rev-vdW-DF2 predicts that Li2BaMg2Si2 (R-3m) has an average volume per atom of 22.2 Å³/atom. In experiments on it, the volume is 22.52 Å³/atom (293 K, diffraction).
DFT-r2SCAN gives Y6SbAs3Se2 (C2) an average volume per atom of 25.3 Å³/atom.
DFT-r2SCAN gives Li2MgHgF8 (Cmmm) an average volume per atom of 11.5 Å³/atom.
r2SCAN+rVV10 predicts that CsZnI3 (Cmc21) has an average volume per atom of 41.7 Å³/atom.
DFT-r2SCAN gives Mg2HgF6 (P-31m) an average volume per atom of 12.7 Å³/atom.
PET-OMAD-S (machine-learned potential) predicts that ZrCoGe (Pnma) (-1% uniaxial strain along [010]) has an average volume per atom of 15.0 Å³/atom.
MACE-MPA-0 (machine-learned potential) predicts that Au3In (Fmmm) has an average volume per atom of 19.0 Å³/atom. As measured, Au3In (Pmmn) has a volume of 17.98 Å³/atom (diffraction).
DFT-PBEsol predicts that Ga3PO7 (R3m) has an average volume per atom of 11.1 Å³/atom. When Ga3PO7 (R3m) is measured, the volume is 10.98 Å³/atom (293 K, diffraction).
DFT-PBEsol predicts that Ni7Au2 (P-62m) has an average volume per atom of 12.2 Å³/atom.
r2SCAN+rVV10 gives TlBaPS4 (P21/m) an average volume per atom of 26.7 Å³/atom.
DFT-r2SCAN predicts that Ti2Ni2In (P4/mbm) has an average volume per atom of 14.7 Å³/atom.
DFT-r2SCAN gives barium disulfide (BaS2) (I4/mcm) an average volume per atom of 27.7 Å³/atom. When BaS2 (C2/c) is measured, the volume is 29.04 Å³/atom (diffraction).
DFT-r2SCAN gives TaCoGe (Pnma) an average volume per atom of 13.8 Å³/atom.
DFT-r2SCAN predicts that Sr3PtGa3 (C2/m) has an average volume per atom of 27.4 Å³/atom.
DFT-r2SCAN predicts that La2Zn5Ga3 (P-4m2) has an average volume per atom of 19.5 Å³/atom.
r2SCAN+rVV10 gives Ba2ZnO3 (Immm) an average volume per atom of 17.4 Å³/atom. When Ba2ZnO3 (C2/c) is measured, the volume is 17.36 Å³/atom (diffraction).
DFT-r2SCAN gives VMoSi (Pnma) an average volume per atom of 14.2 Å³/atom.
DFT-r2SCAN predicts that ScIn5O4 (P2/m) has an average volume per atom of 17.6 Å³/atom.
DFT-PBEsol predicts that NaAg2YCl6 (R-3) has an average volume per atom of 25.5 Å³/atom.
DFT-r2SCAN gives LiBrO3 (Pnma) an average volume per atom of 11.7 Å³/atom.
r2SCAN+rVV10 predicts that CsNbW2Se6 (P-62m) has an average volume per atom of 27.2 Å³/atom.
DFT-r2SCAN predicts that ScFeGa (Imma) has an average volume per atom of 15.8 Å³/atom.
DFT-PBEsol gives Ta3NbO10 (Cm) (+0.8% biaxial strain in the (001) plane) an average volume per atom of 14.0 Å³/atom.
r2SCAN+rVV10 gives Rb2SnTe4 (Pnma) an average volume per atom of 39.1 Å³/atom.